First-principles data

Zr3C2O2 [R-3m, rhombohedral] by r2SCAN => modulus of elasticity in shear 127 GPa, Young modulus 320 GPa
CuAsTe2 [Pnma, orthorhombic] by r²SCAN+rVV10 => modulus of elasticity in shear 18.2 GPa, Young modulus 47.3 GPa, transverse contraction ratio 0.30, D_calc 6.14 g/cc, bulk modulus B 38.5 GPa, universal anisotropy index A^U 0.60
Cr6BC3 [Amm2, orthorhombic] by r2SCAN => modulus of elasticity in shear 159 GPa, Young modulus 382 GPa, transverse contraction ratio 0.20, D_calc 6.46 g/cc, bulk modulus B 213 GPa, universal anisotropy index A^U 0.12
Na4SnO3 [Cc, monoclinic] by r2SCAN => modulus of elasticity in shear 24.1 GPa, Young modulus 60.0 GPa, transverse contraction ratio 0.25, D_calc 3.25 g/cc, bulk modulus B 38.5 GPa, universal anisotropy index A^U 0.34
pyr-FeF3 by r²SCAN+U => modulus of elasticity in shear 38.4 GPa, Young modulus 94.6 GPa, transverse contraction ratio 0.23, D_calc 2.69 g/cc, bulk modulus B 58.9 GPa, universal anisotropy index A^U 0.21; vs experimental value: FeF3 (D0_12, R-3c): density = 3.52 g/cm³; FeF3 (R-3c): bulk modulus = 12 GPa (powder, high-pressure energy-dispersive X-ray diffraction)
Y3ScS6 [P2_1/m, monoclinic] by r²SCAN+rVV10 => modulus of elasticity in shear 49 GPa, Young modulus 126 GPa
Ba2Pt5Au5 [Pmmm, orthorhombic] by r2SCAN => modulus of elasticity in shear 50.8 GPa, Young modulus 135 GPa, transverse contraction ratio 0.33, D_calc 15 g/cc, bulk modulus B 129 GPa, universal anisotropy index A^U 0.15
Fe4Co5 [I4/mmm, tetragonal] by PBEsol => modulus of elasticity in shear 103 GPa, Young modulus 268 GPa
CaCuIn3 [Pnma] by r2SCAN => modulus of elasticity in shear 32 GPa, Young modulus 81 GPa
ThSbSe [P4/nmm, tetragonal] by r²SCAN+rVV10 => modulus of elasticity in shear 40.9 GPa, Young modulus 106 GPa, transverse contraction ratio 0.30, D_calc 9.02 g/cc, bulk modulus B 87.1 GPa, universal anisotropy index A^U 0.59
Sr2ScO3 [P4/nmm, tetragonal] by r2SCAN => modulus of elasticity in shear 27 GPa, Young modulus 71 GPa
Ba3Ag2Au [Cmmm, orthorhombic] by r2SCAN => modulus of elasticity in shear 12.4 GPa, Young modulus 32.6 GPa, transverse contraction ratio 0.31, D_calc 6.88 g/cc, bulk modulus B 28.6 GPa, universal anisotropy index A^U 0.00
Mg6ZnIn5 [P2/m, monoclinic] by r2SCAN => modulus of elasticity in shear 20.5 GPa, Young modulus 53.9 GPa, transverse contraction ratio 0.32, D_calc 4.98 g/cc, bulk modulus B 48.7 GPa, universal anisotropy index A^U 0.25
Na2CeNiO4 [P4_122, tetragonal] by r²SCAN+U => modulus of elasticity in shear 50 GPa, Young modulus 129 GPa
MnPd5Si [P4/mmm, tetragonal] by r2SCAN => modulus of elasticity in shear 62.8 GPa, Young modulus 167 GPa, transverse contraction ratio 0.33, D_calc 9.71 g/cc, bulk modulus B 166 GPa, universal anisotropy index A^U 0.36
Ba3Rh4Ge16 [I4/mmm, tetragonal] by r2SCAN => modulus of elasticity in shear 25.1 GPa, Young modulus 68.6 GPa, transverse contraction ratio 0.37, D_calc 6.89 g/cc, bulk modulus B 85.8 GPa, universal anisotropy index A^U 0.35